First-principles data

We ran r2SCAN+U on Sr3Sn2VO9 (C2/m, No. 12) and found that its largest sphere-integrated spin magnetisation is 0.78 Bohr magnetons.
When Co4HfZrSi4 (Cmmm, No. 65) is calculated with LDA, the V/N is 12.8 Å³/atom.
When N_O in K2CdO2 (Pbcn, No. 60) is calculated with r2SCAN with HSE06 band edges, the ZPL energy for hole capture by the -1 charge state is 2.31 eV, the lattice reorganization energy λ (h⁺ capture, initial q = -1) is 0.67 eV, the mean phonon energy ħω for hole capture at q = -1 is 40 meV, the Huang–Rhys factor S (lower bound, hole capture, q = -1) is 16.6, the classical barrier height Eb for nonradiative h⁺ capture at q = -1 is 1.02 eV and the luminescence peak if a centre of charge -1 captures a hole radiatively is 1.65 eV.
When Ca3Ta2O8 (C2/c, No. 15) is calculated with r2SCAN, the ratio of bulk to shear moduli (K/G) is 2.79, the speed of sound (longitudinal) is 5.41 km s⁻¹, the transverse speed of sound is 2.67 km s⁻¹, the average sound velocity is 2.99 km s⁻¹, the Debye temperature TD is 370 K and the κ_min is 1.0 W/(m·K).
We ran r2SCAN on HfZr3N2 (Amm2, No. 38) (remark: 48% if the elements aren't told apart) and found that its percentage of total facet area from the dominant form in the equilibrium morphology is 25 %.
Measurements on Cu2V2O7 (P-1) find a volume of 12.24 Å³/atom (diffraction). We ran r2SCAN+U on γ-Cu2V2O7 and found that its V/N is 12.2 Å³/atom.
When BiAm3Ru4O14 (R-3m, No. 166) is calculated with r2SCAN, the Bi-6s N(EF) per eV per Bi atom is 0.039, the Bi-6p N(EF) per eV per Bi atom is 0.025, the Am-6d N(EF) per eV per Am atom is 0.018, the Am-5f N(EF) per eV per Am atom is 0.44, the Ru-4d N(EF) per eV per Ru atom is 0.82 and the O-2p N(EF) per eV per O atom is 0.11.
We ran optB88-vdW on AgIn4AlSe8 (P-42m) (remark: doubtful: the gap is so narrow that the bands may be inverted) and found that its me* is 0.10 m0.